First-principles data

According to DFT-PBEsol, BeTe [F-43m] (+0.75% biaxial strain in the (001) plane) has a mean clamped-ion dielectric constant of 7.525, a direction-averaged lattice contribution to the thermal conductivity at room temperature of 82.03 W/mK, a lattice thermal conductivity κ_⊥ (normal to c) at room temperature of 82.34 W/mK, a c-axis κ_lat at room temperature of 81.43 W/mK, an orientation-averaged phonon thermal conductivity at room temperature for isotopically pure material of 168.8 W/mK and a directionally averaged long-wavelength refractive index of 2.743. Experimentally, unstrained BeTe (F-43m) has an electronic permittivity of 6.9 and a refractive index of 2.65 (at 589 nm). At the DFT-PBE level, t-HfO2 shows a mean clamped-ion dielectric constant of 5.024. In experiments on HfO2 (phase not stated), the electronic permittivity is 4 (from refractive index squared).